[AM05] TaVMoC2 in R3m: V/N = 11 Å³/atom
[DFT (PBEsol)] Ge₃Si in P4̄m2: V/N = 22 Å³/atom
[DFT (r2SCAN)] potassium metasilicate in Cmcm: V/N = 17 Å³/atom; vs measured: K2SiO3 (P21/c): volume = 16.80 Å³/atom (diffraction)
[DFT (PBE)] YC₆ in Pm3̄m: V/N = 9 Å³/atom
[DFT (r2SCAN)] Bi₂Mg₂Ba in P3̄m1: V/N = 34 Å³/atom; vs measured: volume = 33.63 Å³/atom (diffraction)
[DFT (r2SCAN)] Co₂MgLi₆O₇ in P3̄1m, no spin: V/N = 9 Å³/atom
[EAM (force field)] body-centered cubic lead: V/N = 31 Å³/atom; vs measured: Pb (Fm-3m): volume = 30.33 Å³/atom (diffraction)
[r²SCAN+rVV10] PtTeI in Pmmn: V/N = 29 Å³/atom
[DFT (PBE)] CuY in Pm3̄m: V/N = 21 Å³/atom
[DFT (PBE)] Rh3Te in P63/mmc: V/N = 16 Å³/atom
[DFT (PBEsol)] Nb₂TaC₃ in P3̄m1: V/N = 11 Å³/atom
[DFT (r2SCAN)] InCu₂Ag in P6̄m2: V/N = 18 Å³/atom